## V3Si2 in P4/mbm
r2SCAN results
Curie temperature: 325 K
mean-field transition temperature T_MF: 395 K
paramagnetic Curie–Weiss temperature: 395 K
spin wave (SW) bandwidth W_SW: 489 meV

## Na5IrO6 in C2/m
r2SCAN results
Curie temperature: 118 K
mean-field transition temperature T_MF: 169 K
paramagnetic Curie–Weiss temperature: 169 K
spin wave (SW) bandwidth W_SW: 80 meV

## KTP-type KCr(PO4)F
r²SCAN+U results
Curie temperature: 7.6 K
mean-field transition temperature T_MF: 17 K
paramagnetic Curie–Weiss temperature: 17 K

## Ca1 Fe1 Sc3 in #221
r2SCAN results
Curie temperature: 289 K
mean-field transition temperature T_MF: 353 K
paramagnetic Curie–Weiss temperature: 353 K

## Pd3 Rh3 V2 in #47
r2SCAN results
Curie temperature: 274 K
mean-field transition temperature T_MF: 332 K
paramagnetic Curie–Weiss temperature: 332 K
spin wave (SW) bandwidth W_SW: 275 meV

## Cr1 F4 Sr1 in #15
r²SCAN+U results
Curie temperature: 8.0 K
mean-field transition temperature T_MF: 13 K
paramagnetic Curie–Weiss temperature: 13 K
spin wave (SW) bandwidth W_SW: 3.3 meV
spin-wave stiffness constant D: 4.1 meV Å²
exchange constant A: 0.07 pJ/m

## Nb3 O24 P6 V1 in #1
r²SCAN+U results
Curie temperature: 0.17 K
mean-field transition temperature T_MF: 0.23 K
paramagnetic Curie–Weiss temperature: 0.23 K
spin wave (SW) bandwidth W_SW: 0.092 meV

## Cr2 Hg1 S4 in #227
r2SCAN results
Curie temperature: 117 K
mean-field transition temperature T_MF: 245 K
paramagnetic Curie–Weiss temperature: 245 K
spin wave (SW) bandwidth W_SW: 67 meV
spin-wave stiffness constant D: 32 meV Å²
exchange constant A: 0.57 pJ/m
measured: Curie-Weiss temperature = 140 K (by magnetic susceptibility, on polycrystals and single crystals)